DFT results

Task: estimate the PBE result for monoclinic K₄As₂O₇ in Cm.
Answer: energy of formation -1.6 eV/atom

Q: What does r2SCAN give for NpSbTe in P4/nmm?
A: The energy of formation is -1.2 eV/atom.

Q: What does r2SCAN give for Cs2RbSrBr5 in P21?
A: The energy of formation is -2.2 eV/atom.

Q: What does r²SCAN+rVV10 give for monoclinic Ni₂ZrS₄ in C2/m?
A: The energy of formation is -1.0 eV/atom.

Task: estimate the PBE result for fluorite-type PtAl2 in Fm-3m.
Answer: energy of formation -0.9 eV/atom
When PtAl2 (Fm-3m) is measured, the formation enthalpy is -252 kJ/mol (quoted from the de Boer and Pretorius compilations).

Q: What does r2SCAN give for monoclinic AgCrGeS₄ in Pm?
A: The energy of formation is -0.5 eV/atom.

Q: What does HSE06 give for orthorhombic Rb₂NaP in Cmcm?
A: The energy of formation is -0.2 eV/atom.

Task: estimate the r²SCAN+rVV10 result for cubic Ba₂BiScO₆ in Fm3̄m.
Answer: energy of formation -2.8 eV/atom

Q: What does r2SCAN give for orthorhombic Li₆TiSi₂O₉ in Cmc2₁?
A: The energy of formation is -2.8 eV/atom.

Q: What does r2SCAN give for orthorhombic CsLiF₂ in Ima2?
A: The energy of formation is -3.0 eV/atom.

Task: estimate the r2SCAN result for tetragonal In₂AlAs₂Sb in I4̄m2.
Answer: energy of formation -0.4 eV/atom

Q: What does PBE give for triclinic CsGaSi₂S₆ in P1?
A: The energy of formation is -0.9 eV/atom.